Simulation summary

| Compound | Space group | System | observed | Functional | Volume [Å³ per atom] |
|---|---|---|---|---|---|
| Ba₅Y₈Mn₄O₂₁ | I4/m | - | - | r2SCAN+U | 14.6 |
| Lu(SeO₃)F | P1̄ | - | - | r2SCAN+rVV10 | 15.0 |
| HgZn₃S₃Te | R3m | +1.6% biaxial strain parallel to (0001) | - | Stillinger-Weber (force field) | 23.2 |
| BaAl₂ | Fd3̄m | - | - | OFR2 | 25.0 |
| β-oxygen | - | - | - | BEEF-vdW | 18.5 |
| Ag₂CdSiS₄ | I4̄2m | - | - | hybrid DFT (HSE06) | 22.5 |
| Mg₂PdZnGa | P2₁/m | - | - | DFT (r2SCAN) | 17.0 |
| Sc3Au4Zn2 | Amm2 | - | - | DFT (r2SCAN) | 18.4 |
| KNaTl₂Cl₄ | P2/m | - | - | r2SCAN+rVV10 | 29.0 |
| Cd₂HgSeTe₂ | P1 | - | - | PBEsol0 | 31.8 |
| TaCo₂Al₅ | I4/mmm | P = 1.5 GPa | - | DFT-PBEsol | 13.3 |
| PrMnO₃ | Pnma | - | volume = 12.15 Å³/atom (diffraction) | r2SCAN+U | 12.2 |
| Mo₂CoAl₃ | R3̄m | - | - | DFT-PBEsol | 13.5 |
| Cu₂CoS₃ | Pmmn | - | - | DFT (r2SCAN) | 17.9 |
| body-centered cubic aluminum | - | - | Al (Fm-3m): volume = 16.41 Å³/atom (diffraction) | PET-MAD-S 1.6 (machine-learned potential) | 16.2 |
| LiSrBO₃ | P2₁/c | - | volume = 11.64 Å³/atom (diffraction) | MS2 | 11.7 |
| SrZnPdF₆ | P312 | - | - | DFT (r2SCAN) | 15.0 |
| GeO₂ (germanium dioxide) | I4₁/amd | - | GeO2 (P42/mnm): volume = 9.23 Å³/atom (diffraction) | DFT-PBEsol | 10.5 |
| KCu₂As₂ | I4/mmm | - | - | hybrid DFT (HSE06) | 18.9 |
| Pd₂AuZn₃ | P4/mmm | +1.5% biaxial strain parallel to (001) | - | DFT-PBEsol | 14.3 |
| Cs2ThPuS4 | P2/m | - | - | r2SCAN+rVV10 | 30.5 |
| Cu₂NiSiO₄ | P2/m | - | - | DFT-PBEsol | 9.9 |
| Y₂GaGe₂ | P4/mbm | - | - | DFT (r2SCAN) | 21.7 |
| Pt₂AuCu₂Pd₃ | C2/m | under uniaxial strain of +3.6% in the [010] direction | - | DFT (r2SCAN) | 14.8 |